DFT results

Within SevenNet-l3i5 (machine-learned potential), potassium rhenium fluoride (KReF6) (R-3m) is found to have a V/N of 16.7 Å³ per atom.

barium phosphide (BaP8) (P-1) was studied in r2SCAN meta-GGA, where its elastic constant C45 equals -4.1 GPa, its elastic constant C46 equals -10.7 GPa and its elastic constant C56 equals -0.7 GPa.

Na2Li2SrP2 (R-3m) was studied in r2SCAN meta-GGA, where its calculated smallest direct gap equals 1.750 eV.

Within r²SCAN+U, B1 Ge1 Mn1 O5 (P21/m) is found to have a magnetic moment of 0.00 μ_B/atom.

Ta2TiCo9 (P-3m1) was studied in r2SCAN meta-GGA, where its density ρ equals 11.33 g/cm3, its ⟨dNN⟩ equals 2.518 Å, its lattice constant a equals 5.065 Å, its unit-cell edge length c equals 6.202 Å, its Ti–neighbour distance averaged over the 12 closest atoms equals 2.523 Å and its Ta–neighbour distance averaged over the 12 closest atoms equals 2.537 Å.

Within r²SCAN+rVV10, a Pd (001)/LiCl (001) (rock salt structure) stack is found to have an interface spacing of 2.59 Å.

A vacant O site in tetragonal As2O5 (site 8b at 0.16 0.26 0.77) was studied in r²SCAN with HSE06 band edges (remark: further charges may be stable), where its (0/2+) thermodynamic transition level above the valence band edge equals 1.94 eV and its (0/2+) thermodynamic transition level below the conduction band edge equals 1.74 eV.

C12H10N2O3 (P-1) was studied in r²SCAN+rVV10 shifted to the HSE06 gap, where its direct absorption edge (α = 1 μm⁻¹) equals 2.92 eV, its calculated energy difference ΔE (absorption onset minus band gap) equals 0.00 eV, its direct absorption edge (α = 10 μm⁻¹) equals 3.53 eV, its direct absorption coefficient at 589 nm equals 0.00 per μm and its ideal solar cell efficiency η (thickness L = 0.5 μm, direct absorption) equals 5.4 %.

Ti3PdZn2 (P4mm) was studied in r2SCAN meta-GGA, where its magnetisation μ0M equals 0.028 T and its spin polarisation at the Fermi level equals -4 %.

N-type carriers in K-Tl compound KTl (P63/mmc) was studied in r²SCAN+SOC (remark: The undoped crystal's own electrons and holes change the coefficient by 10 μV/K or more up to 10¹⁹ per cm³ at 300 K, up to 10²⁰ at 600 K and up to 10²⁰ at 900 K, and the second set's often at heavier doping and lower temperature too. Those values, of which some even have their sign reversed, hang on the overlap, and on giving electrons and holes the same relaxation time. r2SCAN can close a real gap), where its (PF/τ)_max (300 K) equals 18 ×10¹⁰ W/(m K² s), its (PF/τ)_max (600 K) equals 45 ×10¹⁰ W/(m K² s) and its (PF/τ)_max (900 K) equals 71 ×10¹⁰ W/(m K² s).

Within r²SCAN+rVV10, Cu1 F1 Se1 (C2/m) (remark: without LO-TO splitting) is found to have a highest optical phonon frequency at Γ of 318 1/cm.

thulium oxide (Tm2O3) (Ia-3) was studied in r2SCAN meta-GGA, where its shear modulus equals 75 GPa and its Young's modulus of elasticity equals 196 GPa. In the lab, it shows a shear modulus of 69.4 GPa (on a polycrystal) and a Young's modulus of 185 GPa (polycrystal, compiled measured moduli).